Within r²SCAN, Ga2NNi6 (space group P4/mmm, No. 123) is found to have a distance to the convex hull of 66 meV atom⁻¹, an atomisation energy per atom of 4.47 eV atom⁻¹, a N(EF) of 0.75 per eV per atom, an unenhanced Sommerfeld coefficient γ of 15.93 mJ/(mol K²) and a mass per unit volume of 8.63 g/cc.

Within r²SCAN, Al3N3Ta2Ti4 (space group C2/c, No. 15) is found to have a distance to the convex hull of 75 meV atom⁻¹, an atomisation energy per atom of 6.11 eV atom⁻¹, a N(EF) of 0.29 per eV per atom, an unenhanced Sommerfeld coefficient γ of 8.3 mJ/(mol K²), a mass per unit volume of 7.04 g/cc and a SOC-corrected formation energy of -1.126 eV atom⁻¹.

Within r²SCAN, FeGa3Mg2 (space group Cmcm, No. 63) is found to have a distance to the convex hull of 9 meV atom⁻¹, an atomisation energy per atom of 2.92 eV atom⁻¹, a N(EF) of 0.28 per eV per atom, an unenhanced Sommerfeld coefficient γ of 4.02 mJ/(mol K²) and a mass per unit volume of 5.34 g/cc.

Al12La (space group I4/mmm, No. 139) was studied in r²SCAN, where its distance to the convex hull equals 23 meV atom⁻¹, its atomisation energy per atom equals 3.74 eV atom⁻¹, its N(EF) equals 0.41 per eV per atom, its unenhanced Sommerfeld coefficient γ equals 12.5 mJ/(mol K²) and its mass per unit volume equals 3.33 g/cc.

Within r²SCAN, Sr2PdZn3Sn4 (space group P-4m2) is found to have a distance to the convex hull of 43 meV atom⁻¹, an atomisation energy per atom of 2.98 eV atom⁻¹, a N(EF) of 0.35 per eV per atom, an unenhanced Sommerfeld coefficient γ of 8.3 mJ/(mol K²), a mass per unit volume of 6.58 g/cc and a SOC-corrected formation energy of -0.468 eV atom⁻¹.

Within r²SCAN, N2Sc2Zr (space group Immm, No. 71) is found to have a distance to the convex hull of 68 meV atom⁻¹, an atomisation energy per atom of 6.35 eV atom⁻¹, a N(EF) of 0.51 per eV per atom, an unenhanced Sommerfeld coefficient γ of 6.00 mJ/(mol K²) and a mass per unit volume of 4.90 g/cc.

Within r²SCAN, Rh2Sr2Zn (space group Immm, No. 71) is found to have a distance to the convex hull of 0.0 meV atom⁻¹, an atomisation energy per atom of 3.56 eV atom⁻¹, a N(EF) of 0.41 per eV per atom, an unenhanced Sommerfeld coefficient γ of 4.85 mJ/(mol K²) and a mass per unit volume of 6.61 g/cc.

Ni2Pt5Y2Zn (space group P4/mbm, No. 127) was studied in r²SCAN, where its distance to the convex hull equals 37 meV atom⁻¹, its atomisation energy per atom equals 5.57 eV atom⁻¹, its N(EF) equals 0.56 per eV per atom, its unenhanced Sommerfeld coefficient γ equals 13.1 mJ/(mol K²), its mass per unit volume equals 13.63 g/cc and its SOC-corrected formation energy equals -0.810 eV atom⁻¹.

Mo2VW (space group Fm-3m, No. 225) was studied in r²SCAN, where its distance to the convex hull equals 0.0 meV atom⁻¹, its atomisation energy per atom equals 6.09 eV atom⁻¹, its N(EF) equals 0.47 per eV per atom, its unenhanced Sommerfeld coefficient γ equals 4.48 mJ/(mol K²), its mass per unit volume equals 11.74 g/cc and its SOC-corrected formation energy equals -0.104 eV atom⁻¹.

NSc3Sn (space group Pm-3m, No. 221) was studied in r²SCAN, where its distance to the convex hull equals 0.0 meV atom⁻¹, its atomisation energy per atom equals 5.32 eV atom⁻¹, its N(EF) equals 0.57 per eV per atom, its unenhanced Sommerfeld coefficient γ equals 6.75 mJ/(mol K²), its mass per unit volume equals 5.06 g/cc and its SOC-corrected formation energy equals -1.293 eV atom⁻¹.

Within r²SCAN, Ge2PdSnSr (space group I4mm, No. 107) is found to have a distance to the convex hull of 31 meV atom⁻¹, an atomisation energy per atom of 3.92 eV atom⁻¹, a N(EF) of 0.34 per eV per atom, an unenhanced Sommerfeld coefficient γ of 4.05 mJ/(mol K²), a mass per unit volume of 6.71 g/cc and a SOC-corrected formation energy of -0.540 eV atom⁻¹.

Within r²SCAN, Al3Mo2Zn9 (space group P-3m1, No. 164) is found to have a distance to the convex hull of 31 meV atom⁻¹, an atomisation energy per atom of 2.64 eV atom⁻¹, a N(EF) of 0.26 per eV per atom, an unenhanced Sommerfeld coefficient γ of 8.5 mJ/(mol K²) and a mass per unit volume of 6.45 g/cc.

Bi3CuLa5 (space group P63/mcm, No. 193) was studied in r²SCAN+rVV10, where its distance to the convex hull equals 29 meV atom⁻¹, its atomisation energy per atom equals 4.56 eV atom⁻¹, its N(EF) equals 0.79 per eV per atom, its unenhanced Sommerfeld coefficient γ equals 16.83 mJ/(mol K²), its mass per unit volume equals 8.22 g/cc and its SOC-corrected formation energy equals -0.884 eV atom⁻¹.

V3W5 (space group Im-3m, No. 229) was studied in r²SCAN, where its distance to the convex hull equals 9 meV atom⁻¹, its atomisation energy per atom equals 6.82 eV atom⁻¹, its N(EF) equals 0.50 per eV per atom, its unenhanced Sommerfeld coefficient γ equals 9.44 mJ/(mol K²), its mass per unit volume equals 15.01 g/cc and its SOC-corrected formation energy equals -0.070 eV atom⁻¹.

Within r²SCAN+rVV10, In3P (space group R-3m, No. 166) is found to have a distance to the convex hull of 77 meV atom⁻¹, an atomisation energy per atom of 2.97 eV atom⁻¹, a N(EF) of 0.27 per eV per atom, an unenhanced Sommerfeld coefficient γ of 2.56 mJ/(mol K²) and a mass per unit volume of 6.46 g/cc.

Within r²SCAN, La2Pd3Zn6 (space group P-62m, No. 189) is found to have a distance to the convex hull of 65 meV atom⁻¹, an atomisation energy per atom of 3.17 eV atom⁻¹, a N(EF) of 0.51 per eV per atom, an unenhanced Sommerfeld coefficient γ of 13.3 mJ/(mol K²) and a mass per unit volume of 7.83 g/cc.

Ba2GeSe5Te (space group Cmc21, No. 36) was studied in r²SCAN+rVV10, where its distance to the convex hull equals 87 meV atom⁻¹, its atomisation energy per atom equals 3.89 eV atom⁻¹, its N(EF) equals 0.12 per eV per atom, its unenhanced Sommerfeld coefficient γ equals 2.52 mJ/(mol K²), its mass per unit volume equals 5.35 g/cc and its SOC-corrected formation energy equals -1.168 eV atom⁻¹.

Within r²SCAN, LaPtGe (space group Imm2) is found to have a distance to the convex hull of 24 meV atom⁻¹, an atomisation energy per atom of 5.68 eV atom⁻¹, a N(EF) of 0.37 per eV per atom, an unenhanced Sommerfeld coefficient γ of 2.61 mJ/(mol K²), a mass per unit volume of 10.34 g/cc and a SOC-corrected formation energy of -1.167 eV atom⁻¹. Experiment gives LaPtGe (I41md) a Sommerfeld coefficient of 7.11 mJ/(mol K²) (from 3.2 to 7.7 K, by heat capacity, on a polycrystal).

Within r²SCAN, In4La3Mg7 (space group C2/m, No. 12) is found to have a distance to the convex hull of 10 meV atom⁻¹, an atomisation energy per atom of 2.78 eV atom⁻¹, a N(EF) of 0.36 per eV per atom, an unenhanced Sommerfeld coefficient γ of 11.9 mJ/(mol K²) and a mass per unit volume of 4.70 g/cc.

Within r²SCAN, Ni2Pt (space group P1) is found to have a distance to the convex hull of 20 meV atom⁻¹, an atomisation energy per atom of 5.08 eV atom⁻¹, a N(EF) of 0.86 per eV per atom, an unenhanced Sommerfeld coefficient γ of 6.09 mJ/(mol K²), a mass per unit volume of 13.95 g/cc and a SOC-corrected formation energy of -0.079 eV atom⁻¹.

BaPdGa6 (space group P4/mmm) was studied in r²SCAN, where its distance to the convex hull equals 0.0 meV atom⁻¹, its atomisation energy per atom equals 3.40 eV atom⁻¹, its N(EF) equals 0.29 per eV per atom, its unenhanced Sommerfeld coefficient γ equals 5.44 mJ/(mol K²) and its mass per unit volume equals 6.80 g/cc.

Mg3NiRh2Zn3 (space group P-62m, No. 189) was studied in r²SCAN, where its distance to the convex hull equals 92 meV atom⁻¹, its atomisation energy per atom equals 3.09 eV atom⁻¹, its N(EF) equals 0.35 per eV per atom, its unenhanced Sommerfeld coefficient γ equals 7.38 mJ/(mol K²) and its mass per unit volume equals 6.65 g/cc.

Ti3Mn2Ga3 (space group P-62m) was studied in r²SCAN, where its distance to the convex hull equals 109 meV atom⁻¹, its atomisation energy per atom equals 3.94 eV atom⁻¹, its N(EF) equals 0.40 per eV per atom, its unenhanced Sommerfeld coefficient γ equals 7.52 mJ/(mol K²) and its mass per unit volume equals 6.23 g/cc.

Within r²SCAN, Ce4ON3 (space group Cmmm) is found to have a distance to the convex hull of 0.0 meV atom⁻¹, an atomisation energy per atom of 6.22 eV atom⁻¹, a N(EF) of 0.53 per eV per atom, an unenhanced Sommerfeld coefficient γ of 10.00 mJ/(mol K²) and a mass per unit volume of 7.87 g/cc.